First-principles data

We ran r2SCAN on AlPtNiZr (F-43m) and found that its energy above hull is 102 meV/atom, its cohesive energy is 5.74 eV/atom, its states at Fermi level is 0.66 per eV per atom, its unenhanced Sommerfeld coefficient is 6.20 mJ/(mol K²), its density is 9.94 g/cm³ and its formation energy with spin-orbit coupling is -0.833 eV/atom.
When NiTa2As (P2_1/m) (-1% biaxial strain in the (100) plane) is calculated with PBEsol+DMFT, the electronic heat capacity coefficient γ is 4.700 mJ/(mol K²).
We ran PBEsol+DMFT on Nb2Si (I4/mcm) and found that its electronic heat capacity coefficient γ is 4.899 mJ/(mol K²).
We ran r2SCAN on NbYCa2O6 (P2_1/c) and found that its isochoric heat capacity (50 K) is 29 J/(mol K), its isochoric heat capacity (100 K) is 86 J/(mol K), its isochoric heat capacity (200 K) is 163 J/(mol K), its isochoric heat capacity (298 K) is 200 J/(mol K), its isochoric heat capacity (600 K) is 235 J/(mol K) and its isochoric heat capacity (1000 K) is 244 J/(mol K).
When VMnFeIr (F-43m) is calculated with r2SCAN, the energy above hull is 94 meV/atom, the cohesive energy is 5.20 eV/atom, the states at Fermi level is 0.40 per eV per atom, the unenhanced Sommerfeld coefficient is 3.76 mJ/(mol K²), the density is 11.21 g/cm³ and the formation energy with spin-orbit coupling is -0.282 eV/atom.
We ran r2SCAN on CaZrS3O12 (R3c) and found that its vibrational entropy (50 K) is 41 J/(mol K), its vibrational entropy (100 K) is 109 J/(mol K), its vibrational entropy (200 K) is 230 J/(mol K), its vibrational entropy (298 K) is 328 J/(mol K), its vibrational entropy (600 K) is 551 J/(mol K) and its vibrational entropy (1000 K) is 746 J/(mol K).
When Sn2PdPt3Y2 (P3m1) is calculated with PBEsol+DMFT, the electronic heat capacity coefficient γ is 8.392 mJ/(mol K²).
We ran r2SCAN on Y2Ir7 (R-3m) and found that its energy above hull is 36 meV/atom, its cohesive energy is 7.00 eV/atom, its states at Fermi level is 0.80 per eV per atom, its unenhanced Sommerfeld coefficient is 16.92 mJ/(mol K²), its density is 16.14 g/cm³ and its formation energy with spin-orbit coupling is -0.557 eV/atom.
When the (10-10) surface of Co2In3 (P-3m1) (11.3 Å film) is calculated with PBEsol+DMFT, the electronic heat capacity coefficient γ is 29.640 mJ/(mol K²).
We ran r2SCAN+rVV10 on CdIn2SnAs4 (I-42m) and found that its isochoric heat capacity (50 K) is 76.0 J/(mol K), its isochoric heat capacity (100 K) is 137.6 J/(mol K), its isochoric heat capacity (200 K) is 179.2 J/(mol K), its isochoric heat capacity (298 K) is 189.6 J/(mol K), its isochoric heat capacity (600 K) is 196.8 J/(mol K) and its isochoric heat capacity (1000 K) is 198.4 J/(mol K).
We ran r2SCAN, harmonic on ZrMgN2 (I4_1/amd) and found that its ratio of the lowest phonon gap's upper edge to its lower (1 if there is no gap) by r2SCAN is 1, its zero-point energy by r2SCAN is 68.1 meV per atom and its vibrational entropy at 298 K by r2SCAN is 68.0 J/(mol K).
We ran r2SCAN on ZrHfCO (P4/mmm) and found that its lowest optical phonon at the zone centre (negative if imaginary) is 160.7 cm⁻¹, its mean linear thermal expansion coefficient at 300 K is 8.922 10⁻⁶/K, its thermal expansion coefficient across the c axis at 300 K is 10.56 10⁻⁶/K, its thermal expansion coefficient along the c axis at 300 K is 5.637 10⁻⁶/K, its mean Grüneisen parameter at 300 K is 2.298 and its heat capacity at constant pressure at 300 K is 83.96 J/(mol K).
We ran PBEsol+DMFT on Sn2Rh2Sr(100) (I4/mmm) (8.8 Å film) and found that its electronic heat capacity coefficient γ is 7.915 mJ/(mol K²).
As measured, Ga3CuLa (I4mm) has a Sommerfeld coefficient of 4.2 mJ/(mol K²) (from 2 to 7 K, from the heat capacity, on a polycrystal). When Ga3CuLa (I4mm) is calculated with r2SCAN, the energy above hull is 0.0 meV/atom, the cohesive energy is 3.88 eV/atom, the states at Fermi level is 0.31 per eV per atom, the unenhanced Sommerfeld coefficient is 3.60 mJ/(mol K²) and the density is 7.17 g/cm³.
We ran PBEsol+DMFT on NiRhPdGa (F-43m) (+2% biaxial strain in the (001) plane, other dimensions held) and found that its electronic heat capacity coefficient γ is 33.696 mJ/(mol K²).
We ran r2SCAN+rVV10 on Sc5GeBi4 (I4/m) and found that its energy above hull is 60 meV/atom, its cohesive energy is 4.35 eV/atom, its states at Fermi level is 0.22 per eV per atom, its unenhanced Sommerfeld coefficient is 5.3 mJ/(mol K²), its density is 7.36 g/cm³ and its formation energy with spin-orbit coupling is -0.814 eV/atom.
Experiment gives CoTiO3 (R-3) a standard entropy of 96.9 J/(mol K) (trigonal, 298 K). We ran r2SCAN+U on CoTiO3 (R-3) and found that its vibrational entropy (50 K) is 3.0 J/(mol K), its vibrational entropy (100 K) is 16.0 J/(mol K), its vibrational entropy (200 K) is 52.5 J/(mol K), its vibrational entropy (298 K) is 86.0 J/(mol K), its vibrational entropy (600 K) is 161.0 J/(mol K) and its vibrational entropy (1000 K) is 221.5 J/(mol K).
When PdLiRb2Br6 (R-3m) is calculated with r2SCAN+rVV10, the energy above hull is 37 meV/atom, the cohesive energy is 2.96 eV/atom, the states at Fermi level is 0.21 per eV per atom, the unenhanced Sommerfeld coefficient is 5.0 mJ/(mol K²) and the density is 4.42 g/cm³.
When Z-phase CrNbN(101) (11.1 Å film) is calculated with PBEsol+DMFT, the electronic heat capacity coefficient γ is 6.003 mJ/(mol K²).
We ran r2SCAN on PdCu3Al4 (P4/mmm) and found that its energy above hull is 37 meV/atom, its cohesive energy is 4.15 eV/atom, its states at Fermi level is 0.18 per eV per atom, its unenhanced Sommerfeld coefficient is 3.44 mJ/(mol K²) and its density is 6.35 g/cm³.
When Ta3Hf2Cr3C8 (P2/m) (+3% uniaxial strain along [001]) is calculated with PBEsol+DMFT, the electronic heat capacity coefficient γ is 69.44 mJ/(mol K²).
We ran PBEsol+DMFT on Ni7GaAs2 (I4/mmm) (-1% biaxial strain in the (001) plane) and found that its electronic heat capacity coefficient γ is 11.14 mJ/(mol K²).
When ordered Ga0.25Al0.75Sb (P-4m2) is calculated with PET-OMAD-S (machine-learned potential), the lowest optical phonon at the zone centre (negative if imaginary) is 53.56 cm⁻¹, the mean linear thermal expansion coefficient at 300 K is 3.517 10⁻⁶/K, the mean Grüneisen parameter at 300 K is 0.383, the heat capacity at constant pressure at 300 K is 46.10 J/(mol K) and the entropy at 298.15 K is 68.80 J/(mol K).
We ran harmonic phonons (r2SCAN+U, with PBEsol+U's Born charges) on Fe5(PO4)4 (P-1) and found that its ratio of the lowest phonon gap's upper edge to its lower (1 if there is no gap) by r2SCAN+U is 1.04, its zero-point energy by r2SCAN+U is 87.4 meV per atom, its vibrational entropy at 298 K by r2SCAN+U is 425 J/(mol K) and its harmonic heat capacity at 298 K by r2SCAN+U is 418 J/(mol K).